First-principles data

Nb5Mo in Cmmm, -3.6% uniaxial strain along [010], other dimensions held; MACE-MPA-0 (machine-learned potential); lowest zone-center optical phonon frequency (negative if imaginary): 135.2 1/cm
monoclinic SrNiP2O7 in P21/c, No. 14; r2SCAN+U; mean Sr Bader volume: 16.7 Å³; mean Ni Bader volume: 10.0 Å³; mean P Bader volume: 2.8 Å³; mean O Bader volume: 15.1 Å³
tetragonal WOCl4 in I4, No. 79, -1% biaxial strain in the (001) plane; r2SCAN+rVV10; V/N: 22.7 Å^3/atom; vs experimental value: unstrained WOCl4 (I4): volume 23.94 Å³/atom (diffraction)
NbAs2 in C2/m, +0.5% biaxial strain in the (001) plane; PBEsol; lowest zone-center optical phonon frequency (negative if imaginary): 131.2 1/cm
MgAg4Zn4 in I4/mmm; r2SCAN; colour parameter L*: 90; a* coordinate in CIELAB color space: 2; b*: 5; CIE 1976 a,b chroma: 5
tetragonal strontium tin antimonide (Sr2SnSb2) in P4/mbm, No. 127; PET-OMAD-S (machine-learned potential); lowest zone-center optical phonon frequency (negative if imaginary): 44.93 1/cm
cubic intermetallic DyCu4Au(100) surface in F-43m, No. 216, 2 Cu termination above Au; r2SCAN; E_vac − E_F: 4.21 eV
tetragonal Li2BaSbP in I4mm, No. 107; HSE06; theoretical min. direct gap: 0.889 eV
monoclinic intermetallic Nb5Ga in P2/m, No. 10, +1.5% uniaxial strain along [100]; PBEsol (remark: doubtful: it relaxed to a cell whose proportions differ from the given one's by over 8%); lowest zone-center optical phonon frequency (negative if imaginary): 91.02 1/cm
Ag2ZnSnSeS3 in Cm; r2SCAN+rVV10; mass per unit volume: 5.12 g/cm3; decomposition energy ΔE_d (compound minus competing phases): 39 meV/atom; cohesive energy: 3.37 eV per atom
triclinic strontium tungsten nitride (SrWN3) in P1, No. 1; r2SCAN; formation enthalpy: -0.82 eV per atom
tetragonal Y4SbSe3 in I4/mmm, No. 139; r2SCAN+rVV10; wavelength at the reflectance minimum: 570 nm; dip reflectance: 10 %
Ag4Zn5, (100) film, about 8 Å thick ({110} on the underlying cubic axes); HSE06; E_vac − E_F: 4.01 eV
spinel ZnSc2O4, fluorine at the oxygen position; HSE06; (+/0) CTL above the VBM: 4.85 eV; (+/0) CTL below the CBM: 0.03 eV
orthorhombic cesium palladium uranium selenide (Cs2Pd3USe6) in Fmmm, No. 69; HSE06; theoretical smallest valence-to-conduction band separation at the same k-point: 1.67 eV
SrPtGa6 in P4/mmm, neutral Ga-on-Pt antisite, 32-atom cell, from the pure elements; WC (remark: doubtful: it includes the strain energy of another functional's geometry); defect formation enthalpy ΔH_f: 1.75 eV
tetragonal Ga4GeSb2Te in I-42m, No. 121, fluorine at the tellurium position, in the growth that favours it most; r2SCAN+rVV10 with HSE06 band edges; E_form (E_F at midgap): 2.16 eV
rhombohedral scandium zinc aluminum oxide (ScZnAlO4) in R3m, No. 160, -1.2% uniaxial strain along [0001]; PBEsol; total energy per atom referenced to zero strain: 1.159 meV/atom; uniaxial normal stress (compression negative): -2.674 GPa
W50Ni25P25 glass; r2SCAN (remark: a learned potential made the glass); dens.: 13.7 g/cm3
monoclinic HfO2 in P21/c, Ba on Hf's site next to interstitial Li; HSE06 (remark: the host may rearrange around Ba_Hf–Li_i(+1)); M_tot (q = +1): 0 μ_B
La2Rh4CuSn3 in P-4m2; r2SCAN; La 5d PDOS at E_F (states/eV/La atom): 0.60; La 4f PDOS at E_F (states/eV/La atom): 0.084; Rh 4d PDOS at E_F (states/eV/Rh atom): 0.44; Cu 3d PDOS at E_F (states/eV/Cu atom): 0.15; Sn 5s PDOS at E_F (states/eV/Sn atom): 0.054; Sn 5p PDOS at E_F (states/eV/Sn atom): 0.39
hexagonal intermetallic Hf5Ti in P-62m, No. 189; r2SCAN; N(E_F): 0.69 per eV per atom
alpha-Ge, defect pair of a substitutional arsenic dopant and a substitutional arsenic dopant; HSE06 (remark: shallow levels aren't counted); maximum stable defect charge q: 2 e; most negative stable charge state: 0 e
Sr2YMoO6 in P21/c; r2SCAN+U shifted to the HSE06 gap; n(589 nm) nearly ⊥ ab: 1.43; refractive index n_b at 589 nm: 1.83; index of refraction at 4° to the a-axis for a wavelength of 589 nm: 1.92
hexagonal PbYBi3Si3O13 in P63, No. 173; HSE06; theoretical band-gap energy: 5.03 eV
monoclinic radium yttrium fluoride (RaYF5) in C2/c, No. 15; r2SCAN; V/N: 15.7 Å^3/atom
Au(111) on ZrO2(001) (baddeleyite structure); r2SCAN+rVV10; interfacial separation: 2.04 angstrom
hexagonal strontium copper silver phosphide (Sr2CuAgP2) in P-6m2, No. 187; r2SCAN; ΔE_hull: 30 meV/atom; cohesive energy: 3.75 eV per atom; mass per unit volume: 5.11 g/cm3
monoclinic Ag2In2GeSe6 in Cc, No. 9; r2SCANh; formation enthalpy: -0.51 eV per atom
Sc6RuBi2 in P-62m; r2SCAN; N(E_F): 0.70 per eV per atom
monoclinic Ga3Al2As4Sb in Cm, No. 8; PBEsol (remark: without LO-TO splitting); highest optical phonon frequency at Γ: 357 1/cm
tetragonal strontium copper tin arsenide (Sr2Cu4SnAs3) in P-4m2, No. 115; r2SCAN; real part of the dielectric constant at a wavelength of 633 nm: 3.8; imaginary part of the dielectric function at 633 nm: 5.8